Crystal; Space group; System; Theory; Remark; Theoretical band gap [eV]; expt.
MgB2O4; Cmce; -; hybrid DFT (HSE06); -; 7.50; -
rhodium monogermanide (RhGe); #63; -; DFT (r2SCAN); -; 0.00; RhGe (P213): band gap 0 eV (a metal, no gap)
Fe3AsN; #140; -; hybrid DFT (HSE06); -; 0.00; -
C2H5N4O3PZn; #15; -; hybrid DFT (HSE06); -; 5.76; -
Ruddlesden-Popper dibarium stannate; -; +1.5% strain applied along the [100] axis; evGW0@r2SCAN; -; 4.74; -
VS3; #11; -; r2SCAN+rVV10; -; 0.00; -
MgCdZn2S4; #7; -; DD-RSH-CAM with spin-orbit coupling; -; 4.03; -
Lu2PoO2; #139; -; hybrid DFT (HSE06); -; 0.80; -
ZrFe4As2; #58; -; DFT (r2SCAN); -; 0.00; -
Rb2PtC6N6; #162; -; DFT (LDA); -; 5.75; -
Hg4SSeTe2; #38; -; r2SCAN50; -; 2.12; -
Nb3Bi2; #166; -; DFT (r2SCAN); -; 0.00; -
Sn2Te3; #166; -; rev-vdW-DF2; -; 0.00; -
NbCoPb; #216; at the lattice parameters of NbIrPb; DD-PBE0; -; 0.99; -
Sc4Ni6SnGe3; #6; pressurized to 4.5 GPa; DFT (r2SCAN); -; 0.00; -
B20 cobalt monosilicide; -; -; TM; -; 0.00; -
D022 NbPd3; -; -; r2SCAN+D3(BJ); -; 0.00; -
Cs2HgSe2; C2/m; +1.2% biaxial strain in the (001) plane; HSEsol; -; 2.48; unstrained Cs2HgSe2 (Pbam): band gap 2.9 eV (powder, diffuse reflectance)
Ba3Hf2S7; I4/mmm; -; LAK; -; 1.31; -
MoAl12; #204; -; DFT (r2SCAN); -; 0.00; -
Pt7Ag5; Pmm2; -; DFT (r2SCAN); -; 0.00; -
Ag2ZnSiS4; Pc; -; r2SCAN+rVV10; -; 2.24; band gap 3.28 eV (monoclinic, direct)
Cd6SSeTe4; #156; -; BEEF-vdW; -; 0.32; -
Sr2YMn2AlO7; Ima2; -; hybrid DFT (HSE06); -; 2.54; -
ν-dysprosium orthoborate; -; -; hybrid DFT (HSE06); 4f levels left out; 7.26; -
Rb3Tm2Cu4Br13; #201; -; hybrid DFT (HSE06); 4f levels left out; 3.75; -
AgZnAlF6; P-31c; -; hybrid DFT (HSE06); -; 4.65; -
Pb4SSeTe2; #44; -; LAK; -; 0.75; -
BaCa2Y6O12; P-6; -; hybrid DFT (HSE06); -; 4.59; -
Nb2Cr3Mo; #166; -; hybrid DFT (HSE06); -; 0.00; -
USnTe4; Cmc21; -; hybrid DFT (HSE06); -; 0.91; -
Aurivillius-phase strontium bismuth niobium oxide; #36; -; DFT (PBE); -; 2.60; band gap 3.43 eV (powder, UV-visible absorption edge)